formula; space group; case; theory; remark; result; lab value
TiS3; P21/m; -; r2SCAN+D3(BJ); -; V/N 18 Å^3/atom; volume 18.12 Å³/atom (293 K, diffraction)
Hg2Mg3Se5; C2; -; r²SCAN; without LO-TO splitting; top zone-centre optical mode 289 cm-1; -
SnCu3Cs2F12; P2_1/c; -; r²SCAN; -; "electron effective mass for density of states calculations 9.0 m_e; conduction band effective density of states N_c at 300 K 6.8e+20 cm⁻³; energy separation to the next conduction band of the same spin 0.20 eV; effective mass (holes) 18 m_e; hole DOS mass m_dh 12 m_e; valence-band effective DOS at 300 K 1e+21 cm⁻³"; -
Zn7Be24GeTe32; P-43m; -; HSEsol; -; "theoretical band gap in the presence of spin-orbit coupling 1.36 eV; ρ 5.31 g/cm3; ΔE vs. competing phases 45 meV per atom"; -
Pd13Te2; P-1; -; r²SCAN; -; "elastic modulus c24 -21.5 GPa; elastic modulus c25 -1.6 GPa; elastic modulus c26 1.7 GPa; elastic modulus c34 15.8 GPa; elastic modulus c35 13.5 GPa; elastic modulus c36 -4.6 GPa"; -
Ti2MgS4; C2/m; -; r²SCAN; -; "plasma energy ħω_p 0.97 eV; root-mean-square Fermi velocity 1.71 ×10⁵ m/s; ρλ 98.0 ×10⁻¹⁶ Ω m²; smallest intraband plasma frequency 0.76 eV; plasma frequency along the direction where it is highest 1.12 eV; resistivity × MFP along the best axis 80.9 ×10⁻¹⁶ Ω m²"; -
TaHfC2; P4/nmm; (110) facet, 6.8 Å thick film; HSE; doubtful; E_vac − E_F 3.4 eV; -
GaCo2Nb2; Immm; -; r²SCAN; -; "unscreened plasma energy of the conduction electrons 4.34 eV; minimum unscreened plasma energy over polarizations 3.81 eV; lowest plasmon energy ħω_pl 16.77 eV; total solar absorptance of an opaque surface 39 %; luminous transmittance of a 10 nm thick film 18 %; hyperbolic bandwidth 0.00 eV"; -
SnMoSe4; Cm; -; HSE; doubtful: it includes the strain energy of another functional's geometry; enthalpy of formation -0.2 eV per atom; -
D019 GaFe3; -; uniaxial ε_[0001] = +1.6%, ε_⊥ = 0; GGA-PBEsol; -; "density of states N(E) averaged over approximately E_F ± 0.2 eV 0.726 states/eV per atom; spin polarisation of the electronic states near the Fermi level 0.35 %; maximum atom-resolved spin moment 2.225 Bohr magnetons; energy relative to the unstrained structure 2.612 meV per atom; σ (uniaxial, tension positive) 4.924 GPa"; unstrained GaFe3 (Fm-3m): ordered moment 1.5 μB (for Fe, 298 K, site A)
Ag2Ge4As5P; P1; -; SevenNet-0 (machine-learned potential); -; enthalpy of formation 0.0 eV per atom; -
Ag5Pt5Sr2; Pmmm; substitutional Li on the Ag site (12-fold site), 1/10 substitution; HSE; -; density of states N(E) averaged over approximately E_F ± 0.4 eV 0.268 states/eV per atom; -